thortveitite (Sc2Si2O7) [C2/m], +1.2% biaxial strain in the (001) plane by DFT-PBEsol → energy difference ΔE with respect to the unstrained lattice 2.378 meV per atom, ⟨σ∥⟩ (tension positive) 2.748 GPa
Ca6 S2 Se3 [#12] by DFT-HSE06 → average distance between S and its 6 nearest neighbours 2.874 angstrom, average distance between Se and its 6 nearest neighbours 2.941 angstrom
(100) rock-salt CaSe surface by DD-RSH-CAM, as a correction to r²SCAN+rVV10 → E_vac − E_VBM (DD-RSH-CAM) 5.51 eV, surface electron affinity χ calculated with DD-RSH-CAM 2.05 eV; vs experimental value: CaSe (Fm-3m): surface electron affinity 2.32 eV (temperature dependence of conductivity and thermionic emission)
Cl6 Fr2 V1 [#139], T/K = 300 by r²SCAN+U+rVV10 → percentage ratio of third-order to harmonic forces under classical thermal sampling 25, four-phonon percentage of the total scattering rate of heat-carrying phonons 17, off-diagonal contribution to lattice thermal conductivity in percent 8
As1 Co1 Hf1 [#216] by DFT-r2SCAN → average phonon frequency of the Hf atoms 140 cm-1, average phonon frequency of the Co atoms 232 cm-1, average phonon frequency of the As atoms 198 cm-1
Cl8 Ga2 Mn1 [#12] by r²SCAN+U+rVV10 → maximum spin moment within an atomic sphere 4.50 μ_B
YbTe [Fm-3m] by r²SCAN, corrected for spin-orbit coupling → enthalpy of formation -1.79 eV per atom
Ca3InAs2N [Immm] by DFT-r2SCAN → B/G ratio 1.55, longitudinal sound velocity 5.33 km/s, transverse acoustic velocity 3.14 km/s, average sound speed v_avg 3.48 km/s, θD 369 K, minimum lattice thermal conductivity κ_min 0.82 W/(m·K)
Mg1 O3 Zr1 [#161] by DFT-r2SCAN → modulus of elasticity in shear 89.0 GPa, modulus of elasticity in tension 226 GPa, ν 0.27, density 4.73 g/cc, K 160 GPa, universal anisotropy index (5G_V/GR + KV/KR − 6) 0.06
zinc-blende CdSe by r²SCAN+rVV10 → √⟨u²⟩ per Cartesian component for Cd at 298 K 0.149 angstrom, √⟨u²⟩ per Cartesian component for Se at 298 K 0.131 angstrom
Fm-3m TiC(100) on C2/c Y2MoO6(110) by r²SCAN+rVV10 → shortest interatomic distance across the interface 1.88 angstrom, interfacial dipole shift -1.29 eV
O6 Pt2 V1 [#12] by r²SCAN+U → calculated minimum direct energy gap 0.24 eV
GeCu2O4 [C2/c], +2.4% uniaxial strain along [100], other dimensions held by DFT-HSE06 → mean distance to the closest neighbouring atom 1.828 angstrom, shortest Cu–X distance (X in the first shell) 1.955 angstrom, maximum first-shell bond length around copper 1.960 angstrom
Ag2 Co1 Ni2 Rh1 [#1] by HSE12s (remark: doubtful: the cells may be in different spin or electronic states, so their differences needn't come from the stated change) → maximum site-projected spin moment 2.449 μ_B
S2 Sn1 Zn1 [#62] by HSE06+D3 → calculated energy band gap 2.13 eV
Tl2FeIrO6 [R-3] by DFT-HSE06 → calculated energy band gap 0.12 eV